Calculated properties

When Ta5Mn4P4 (space group I4/m) is calculated with r2SCAN meta-GGA, the K0 is 206 GPa.
In experiments on NiAl (Pm-3m), the bulk modulus is 158 GPa. When CsCl-type NiAl is calculated with r²SCAN+D3, the K0 is 184 GPa.
We ran DFT (PBEsol) on V12Cu3Ga4AlN4 (space group R3) and found that its K0 is 224 GPa.
When Ca2AgO2Cl2 (space group I4/mmm) is calculated with r²SCAN+rVV10, the K0 is 81 GPa.
When Cs4FeO3 (space group P-1) is calculated with r²SCAN+U+rVV10, the K0 is 30 GPa.
We ran DFT (PBEsol) on Nb2Ir3Ru3 (space group P-6m2) (1 + 1 superlattice) and found that its K0 is 320 GPa.
When TaPt2Al5 (space group I4/mmm) is calculated with MACE-MPA-0 (machine-learned potential), the K0 is 146 GPa.
When CuSiO3 (space group R3c) is calculated with MACE-MPA-0 (machine-learned potential), the K0 is 229 GPa.
We ran r2SCAN meta-GGA on NaTh2N3 (space group P6_3/mmc) and found that its K0 is 92 GPa.
We ran r²SCAN+rVV10 on C6O2F4 (space group P21/c) and found that its K0 is 15 GPa.
When Sn4SbSe7 (space group Cm) is calculated with DFT (PBEsol), the K0 is 37 GPa.
We ran r2SCAN meta-GGA on CaPd5As2 (space group Immm) and found that its K0 is 120 GPa.
When LaIrCu (space group Imma) is calculated with r2SCAN meta-GGA, the K0 is 130 GPa.
When Ba2CuAgN (space group P4/mmm) is calculated with HSE06 hybrid DFT, the K0 is 48 GPa.
When Ti4Mo2C3P3 (space group C2/c) is calculated with r2SCAN meta-GGA, the K0 is 215 GPa.
When K2Mg(CO3)2 (R-3m) is measured, the bulk modulus is 57 GPa (single crystal, synchrotron single-crystal XRD in a diamond-anvil cell). We ran r²SCAN+D3 on K2Mg(CO3)2 (space group R-3m) and found that its K0 is 68 GPa.
When Ba4SnSbO (space group Cmcm) is calculated with r²SCAN+rVV10, the K0 is 33 GPa.
We ran DFT (PBEsol) on Y3Cu2Al (space group P4/mmm) and found that its K0 is 74 GPa.
We ran r2SCAN meta-GGA on ScNi4Si2 (space group P42/mnm) and found that its K0 is 180 GPa.
We ran DFT (PBEsol) on Li2BaSiSe4 (space group I-42m) and found that its K0 is 38 GPa.
We ran r2SCAN meta-GGA on Pd5AlGe (space group P4/mmm) and found that its K0 is 171 GPa.
We ran r2SCAN meta-GGA on In2Al (space group I4/mcm) and found that its K0 is 50 GPa.
When ScHfRhPd (space group F-43m) is calculated with r2SCAN meta-GGA, the K0 is 155 GPa.
We ran HISS on Be5Ti (space group P6/mmm) and found that its K0 is 136 GPa.